DFT results

Pb3CdTe4 in R-3m by PBEsol (remark: doubtful) => low-frequency dielectric constant 122.0
MnFeCoNi in F-43m by r2SCAN => net magnetization 2.40 μ_B/atom; vs measured: MnFeCoNi (fcc, Fm-3m): saturation moment per atom = 0.19 μB (as-cast, not at 0 K)
ordered WTe1.5S0.5 in P1, no spin by r²SCAN+rVV10 => mass density 8.92 g/cm^3, atomization energy per atom 4.83 eV per atom
brucite-type H2FeO2, isolated sheet, 3 layers by vdW-DF => energy of cleavage 0.50 J m⁻²
In5Bi3 in R3m by PBE => mass density 8.155 g/cm^3, nearest-neighbor distance averaged over all atoms 3.169 Å, cell length c 10.84 Å, average distance from the In site to its 3 nearest neighbors 3.209 Å
α-LiAlO2 in R-3m by PET-MAD-S 1.6 (machine-learned potential) => average volume per atom 8.0 A^3/atom; vs measured: LiAlO2 (P41212): volume = 10.43 Å³/atom (345 K, diffraction)
InSiP2N5 in P2_12_12_1 by HSE06 => calculated bandgap 2.83 eV
PdNi in R-3m, -1% biaxial strain in the (0001) plane by WC => calculated bandgap 0.00 eV
Li3PaSe4 in I-43m by r²SCAN+rVV10 => average volume per atom 21.8 A^3/atom
TiGeTe4 in Cmc2_1 by r²SCAN+D4 => mass density 6.10 g/cm^3, E_compound − E_competing phases 8 meV/atom
C-doped h-BN under an applied strain of (+1, 0)% with dopants on B sites (0,0), (1,0), (1,1), (2,1) and N sites (-1,0), (0,-1), (0,0), (1,1) by ΔSCF with r²SCAN (spin-purified singlet) => 0–0 transition energy 1.254 eV
MgCdSe2 in P3m1 by PET-OMAD-S (machine-learned potential) => stiffness matrix element C44 11.32 GPa, ν_VRH 0.376, longitudinal sound speed in the polycrystalline material 3.783 km s⁻¹, polycrystalline transverse sound velocity 1.687 km s⁻¹, Debye characteristic temperature from elastic data 188.5 K